Computed values

* Hf2TiO6 (P42/mnm): hybrid DFT (HSE06) theoretical E$_g$^dir 4.36 eV, theoretical SOC-corrected band gap 4.31 eV
* C19H14O2S3 (P-1): hybrid DFT (HSE06) theoretical E$_g$^dir 2.69 eV, theoretical SOC-corrected band gap 2.69 eV
* PbS3 (P21/m): r²SCAN+rVV10 theoretical E$_g$^dir 0.45 eV
* Cs3KNa2Bi2 (P3m1): hybrid DFT (HSE06) theoretical E$_g$^dir 0.54 eV, theoretical SOC-corrected band gap 0.00 eV
* francium titanium selenide Fr$_4$TiSe$_4$ (I-42m, No. 121): r²SCAN+rVV10 theoretical E$_g$^dir 2.40 eV, theoretical SOC-corrected band gap 2.29 eV, theoretical spin-orbit-corrected direct band-gap energy 2.29 eV
* protactinium vanadium oxide PaVO$_5$ (Pbcm, No. 57): r²SCAN+U theoretical E$_g$^dir 2.05 eV
* CsCaCrF6 (Imma): r²SCAN+U theoretical E$_g$^dir 3.59 eV
* yttrium silver telluride YAgTe$_2$ (P-42$_1$m, No. 113): r²SCANh theoretical E$_g$^dir 1.64 eV, theoretical SOC-corrected band gap 1.56 eV, crystal density 6.27 g cm⁻³, energy above the convex hull of competing phases -2 meV per atom [observed: density 6.45 g/cm³ (tetragonal, AgGdTe2 type, X-ray)]
* Na3Y3PaSe8 (R-3m): hybrid DFT (HSE06) theoretical E$_g$^dir 1.94 eV
* copper(I) gallium oxide (I-42d, No. 122): hybrid DFT (HSE06) theoretical E$_g$^dir 0.41 eV, theoretical SOC-corrected band gap 0.38 eV, theoretical spin-orbit-corrected direct band-gap energy 0.38 eV [observed: CuGaO2 (phase not stated): optical gap 3.6 eV (direct absorption edge, at F and L points); CuGaO2 (Pna21): band gap 1.47 eV (powder, diffuse reflectance absorption edge)]
* PbFCl-type barium hydride chloride: hybrid DFT (HSE06) theoretical E$_g$^dir 4.44 eV, theoretical SOC-corrected band gap 4.43 eV
* C5H5BF3NO (P-1): hybrid DFT (HSE06) theoretical E$_g$^dir 3.84 eV, theoretical SOC-corrected band gap 3.43 eV